1. RbCuO in I4/mmm: HSE06 calculated band gap 2.8 eV
2. Ca2Pb in Fm-3m: PBE volume 37 Å³ per atom
3. AlB2-type MgB2 in P6/mmm: PBEsol lowest optical phonon at the zone centre (negative if imaginary) 339.3 cm⁻¹, resistivity from phonons at 300 K (in the basal plane) 6.035 μΩ cm, resistivity from phonons at 300 K (along c) 5.658 μΩ cm, electron-phonon coupling constant λ 0.606, electrons' mean free path at 300 K 19.42 nm [expt.: resistivity = 9.6 μΩ cm (polycrystal, 300 K), resistivity = 14.4 μΩ cm (polycrystal, 300 K, fully dense, minor MgO, four-probe), electron–phonon coupling constant = 0.89 (polycrystal, 87.7% dense, by McMillan's formula, McMillan formula with Tc = 39 K)]
4. K2PdSe2 in Immm: HSE06 net magnetic moment 0.0 μB per atom
5. CrF2 in Im-3m: r2SCAN+U density 1.92 g/cm³, energy above competing phases 152 meV/atom [expt.: CrF2 (P21/c): density = 3.79 g/cm³ (298 K)]
6. TaWMo in Cmmm: SevenNet-0 (machine-learned potential) volume 17 Å³ per atom
7. IrO2 in P42/mnm, at 6 GPa: PBEsol resistivity at 300 K 8 μΩ cm [expt.: IrO2 (P42/mnm) at ambient pressure: resistivity = 30 μΩ cm (295 K)]
8. alpha-Ta2C, biaxially strained by -1.2% in the (0001) plane: PET-MAD-S 1.6 (machine-learned potential) (remark: without LO-TO splitting) highest zone-center phonon frequency 616 cm⁻¹